Calculations on orthorhombic BaIn$_{2}$Al in Cmcm, orthorhombic with r2SCAN yield a mean Bader charge (Ba) of 1.18 e, a mean Bader charge (In) of -0.62 e and a mean Bader charge (Al) of 0.06 e. Calculations on Ba2InGe2 in P4/mbm with r2SCAN yield a colour CIELAB (L*) of 76, a colour CIELAB (a*) of 4, a colour CIELAB (b*) of 4 and a colour CIELAB (C*) of 6. Calculations on trigonal Sr$_{3}$Te$_{2}$Se in P$\bar{3}$m1, trigonal with r2SCAN+rVV10 yield an energy above hull of 15 meV/atom, a cohesive energy of 4.40 eV/atom, a density of 4.76 g/cm³ and a formation energy with spin-orbit coupling of -2.135 eV/atom. With r2SCAN+rVV10, we obtain for orthorhombic dicesium trisulfide (Cs$_{2}$S$_{3}$) in Cmc2$_{1}$, orthorhombic (evaluated at temperature T = 300 K) a frequency below which heat is carried (50%) of 25 cm-1 and a frequency below which heat is carried (90%) of 50 cm-1. With PBEsol, we obtain for a sheet of ordered Sn$_{0.5}$Ge$_{0.5}$S$_{2}$ (at the lattice parameters of SnGeSe$_{4}$) an ionization energy of 6.83 eV. With r2SCAN, we obtain for monoclinic calcium wolframate (CaWO$_{4}$) in P2$_{1}$/c, monoclinic an electron density of states mass of 1.8 m_e, an effective density of conduction states at 300 K of 5.8e+19 per cm³, a distance to the next conduction band of 1.62 eV, a hole mass of 2.2 m_e, a hole density of states mass of 2.0 m_e and an effective density of valence states at 300 K of 7.2e+19 per cm³. Calculations on monoclinic ScHf$_{2}$ZrN$_{4}$ in P2/m, monoclinic with r2SCAN yield a states at Fermi level with spin-orbit coupling of 0.27 per eV per atom and a cohesive energy with spin-orbit coupling of 7.11 eV/atom. Calculations on orthorhombic Ga$_{4}$Te$_{3}$ in Pnnm, orthorhombic with r2SCAN+rVV10 yield an elastic constant (C44) of 41.6 GPa, an elastic constant (C55) of 25.6 GPa and an elastic constant (C66) of 23.8 GPa. Calculations on a random alloy of Pb$_{0.25}$Cd$_{0.75}$Se in P6$_{3}$mc, hexagonal with HSE06 (remark: The cell didn't keep the structure that is given, since its atoms moved up to 1.0 Å from their sites, so its values are those of a distorted form) yield a calculated band gap of 1.85 eV. With r2SCAN, we obtain for AgLa₃N₃ in P4/mmm an electrons per atom (filled shells, N 2p) of 4.0 and a band centre from the Fermi level (filled shells, N 2p) of -2.72 eV. Calculations on a magnesium dopant on a lithium site (Mg$_\text{Li}$) in beta-lithium orthophosphate (Wyckoff site 2a, x = 0, y = 0.16, z = 0) with r2SCAN with HSE06 band edges yield an emission width at 300 K (hole capture at charge 0) of 0.83 eV. Calculations on rhabdophane-type lanthanum(III) phosphate with r2SCAN yield a powder d of 0.00 pm/V and a largest d with pump and harmonic polarised alike of 0.00 pm/V. With a hybrid's calculation of manganese's light (HSE06 ΔSCF on r2SCAN+U's structure, scaled to measurement), we obtain for MgSO4 in Cmcm an energy of Mn²⁺'s emission of 1.974 eV. Calculations on triclinic gadolinium bromide tungstate (GdWO$_{4}$Br) in P$\bar{1}$, triclinic with r2SCAN yield a Curie Weiss temperature of -1.1 K. With r2SCAN, we obtain for hexagonal GdCuO$_{2}$ in P6$_{3}$/mmc, hexagonal an energy above hull of 21 meV/atom, a cohesive energy of 5.90 eV/atom and a density of 6.56 g/cm³. Calculations on monoclinic SrAu$_{2}$(SO$_{4}$)$_{4}$ in C2/c, monoclinic with r2SCAN yield a hole mass (along b) of 3.3 m_e, a hole mass (at 7° from a) of 6.0 m_e and a hole mass (at 7° from the normal to the ab plane) of 25 m_e. Calculations on orthorhombic Ti$_{4}$N$_{3}$ in Cmmm, orthorhombic with r2SCAN yield an elastic constant (C44) of 127 GPa, an elastic constant (C55) of 148 GPa and an elastic constant (C66) of 117 GPa. With r2SCAN, we obtain for YbMnGe in Pnma a field gradient Vzz (Mn) of 1.67 ×10²¹ V/m², a field gradient's asymmetry (Mn) of 0.69, a quadrupole coupling size (Mn) of 13.3 MHz, a highest NQR line (Mn) of 3.72 MHz, a field gradient Vzz (Ge) of 4.05 ×10²¹ V/m² and a field gradient's asymmetry (Ge) of 0.23. Calculations on a zinc dopant on an aluminum site (Zn$_\text{Al}$) in trigonal Mg$_{2}$Al$_{2}$Se$_{5}$ in P$\bar{3}$m1, trigonal (1 out of 8) with sX-LDA (remark: doubtful) yield a net spin moment of the cell of 0.000 μB and a largest spin moment on one atom of 0.000 μB. Calculations on a neutral indium antisite on the aluminum site (In$_\text{Al}$) in hexagonal ScInAl in P$\bar{6}$m2, hexagonal (periodic cell with 36 atoms) with r2SCAN yield a density of states within about 0.4 eV of the Fermi level of 0.410 states/eV per atom. With r2SCAN, we obtain for filled beta-Mn-type Mo$_{3}$Rh$_{2}$N a mean Bader basin volume (Mo) of 12.9 Å³, a mean Bader basin volume (Rh) of 15.4 Å³ and a mean Bader basin volume (N) of 8.6 Å³. Calculations on zincblende aluminium arsenide in F$\bar{4}$3m, cubic with HSE06 yield a calculated least direct gap of 2.87 eV and a calculated band gap with spin-orbit coupling of 2.00 eV. Measurements on it find a smallest direct gap of 3.03 eV (zincblende, 300 K, excitonic gap, high impurity content, photoluminescence) and a band gap of 2.15 eV (300 K). With r2SCAN shifted to the HSE06 gap, we obtain for Hf2Pd2AlSb in I-42d a calculated onset above band gap of 0.31 eV, an onset of direct absorption at 10 per μm of 1.57 eV, a direct absorption at 589 nm of 37 per μm and an efficiency of an ideal solar cell 0.5 μm thick by direct absorption of 18.0 %. Calculations on hexagonal Hf$_{4}$SiN$_{3}$ in P6$_{3}$/mmc, hexagonal with r2SCAN yield a density of 12.35 g/cm³, an energy above competing phases of 126 meV/atom, a cohesive energy of 7.09 eV/atom and a states at Fermi level of 0.35 per eV per atom. With r2SCAN, we obtain for monoclinic La$_{2}$O$_{2}$(SeO$_{3}$) in Pc, monoclinic an elastic constant (C44) of 29.1 GPa, an elastic constant (C55) of 36.7 GPa, an elastic constant (C66) of 24.1 GPa, an elastic constant (C15) of -9.6 GPa, an elastic constant (C25) of -6.5 GPa and an elastic constant (C35) of -10.1 GPa. Calculations on monoclinic LaAsP in P2$_{1}$/c, monoclinic with r2SCAN yield a volume of 24.2 Å³/atom. With HSE06, we obtain for monoclinic Rb$_{2}$Hf$_{3}$O$_{6}$(O$_{2}$) in P2$_{1}$/m, monoclinic a calculated least direct gap of 4.85 eV and a density of 6.83 g/cm³. With r2SCAN, we obtain for monoclinic Y$_{5}$PdS$_{4}$ in C2/m, monoclinic a mean Bader charge (Y) of 1.75 e, a mean Bader charge (Pd) of -2.10 e and a mean Bader charge (S) of -1.66 e. With r2SCAN, we obtain for monoclinic CoIr in C2/m, monoclinic a field gradient Vzz (Co) of -1.49 ×10²¹ V/m², a quadrupole coupling size (Co) of 15.1 MHz and a highest NQR line (Co) of 3.22 MHz. Calculations on monoclinic AgGeTeO$_{6}$ in C2/c, monoclinic with r2SCAN yield a rms displacement at 298 K (Te, a) of 0.061 Å, a rms displacement at 298 K (Te, b) of 0.058 Å, a rms displacement at 298 K (Te, c) of 0.074 Å, a rms displacement at 298 K (O, a) of 0.080 Å, a rms displacement at 298 K (O, b) of 0.079 Å and a rms displacement at 298 K (O, c) of 0.088 Å. Calculations on trigonal CaFeTeO$_{6}$ in P312, trigonal with r2SCAN+U yield an electron density of states mass of 2.0 m_e, an effective density of conduction states at 300 K of 6.9e+19 per cm³, a distance to the next conduction band of its spin of 3.85 eV, a distance to the conduction bottom of the other spin of 1.22 eV, a hole mass of 4.2 m_e and a hole density of states mass of 3.1 m_e. Calculations on MgRh6Ge3P in P-6m2 with r2SCAN yield an absorption of a small sphere in water (400 to 700 nm) of 14 μm²/μm³ and an absorption of a small sphere in water (700 to 1350 nm) of 5.1 μm²/μm³.